{"formula": "KBaBi", "sg": "P63/mmc", "xc": "HSE06", "cell volume per atom [A^3/atom]": 41.0}
{"formula": "KAgBeF₅", "sg": "C2/c, no. 15", "xc": "r2SCAN", "cell volume per atom [A^3/atom]": 14.3}
{"formula": "ZnSi(OH)₆", "sg": "P1, no. 1", "xc": "r2SCAN+rVV10", "cell volume per atom [A^3/atom]": 6.8}
{"formula": "InSnF₇", "sg": "P2₁, no. 4", "xc": "r2SCAN+rVV10", "cell volume per atom [A^3/atom]": 13.1}
{"formula": "W3Ni", "sg": "Pm-3m", "xc": "PBE", "cell volume per atom [A^3/atom]": 14.9}
{"formula": "HfPtSi", "sg": "F-43m", "xc": "LDA", "cell volume per atom [A^3/atom]": 18.1, "measured": "HfPtSi (Pnma): volume 15.91 Å³/atom (diffraction)"}
{"formula": "Ba₃Sr₃Hg₂Si", "sg": "P6̄2m, no. 189", "xc": "r2SCAN", "cell volume per atom [A^3/atom]": 39.7}
{"formula": "Mg₇Zn₆", "sg": "P6/mmm, no. 191", "xc": "r2SCAN", "cell volume per atom [A^3/atom]": 18.2}
{"formula": "NaHf4Tc3Pd2", "sg": "P4/mmm", "xc": "r2SCAN", "cell volume per atom [A^3/atom]": 17.7}
{"formula": "wurtzite MgSe", "case": "+1% biaxial strain in the (0001) plane", "xc": "PBE", "cell volume per atom [A^3/atom]": 27.8}
{"formula": "cubic spinel CdCr₂O₄", "xc": "r2SCAN+U", "cell volume per atom [A^3/atom]": 11.5, "measured": "volume 11.34 Å³/atom (diffraction)"}
{"formula": "LaRh₃Ge₂", "sg": "P6/mmm, no. 191", "xc": "r2SCAN", "cell volume per atom [A^3/atom]": 17.6}
{"formula": "trigonal KLiSO₄", "xc": "r2SCAN", "cell volume per atom [A^3/atom]": 14.1, "measured": "KLiSO4 (P63): volume 14.12 Å³/atom (diffraction)"}
{"formula": "SnSSe", "sg": "P6₃mc, no. 186", "xc": "PBE+D3(BJ)", "cell volume per atom [A^3/atom]": 23.9}
{"formula": "NaGe3", "sg": "Pm-3m", "xc": "PBEsol", "cell volume per atom [A^3/atom]": 18.9}
{"formula": "rock-salt HfC", "sg": "Fm-3m", "case": "-0.5% biaxial strain in the (110) plane", "xc": "PET-OMat-S (machine-learned potential)", "cell volume per atom [A^3/atom]": 12.4}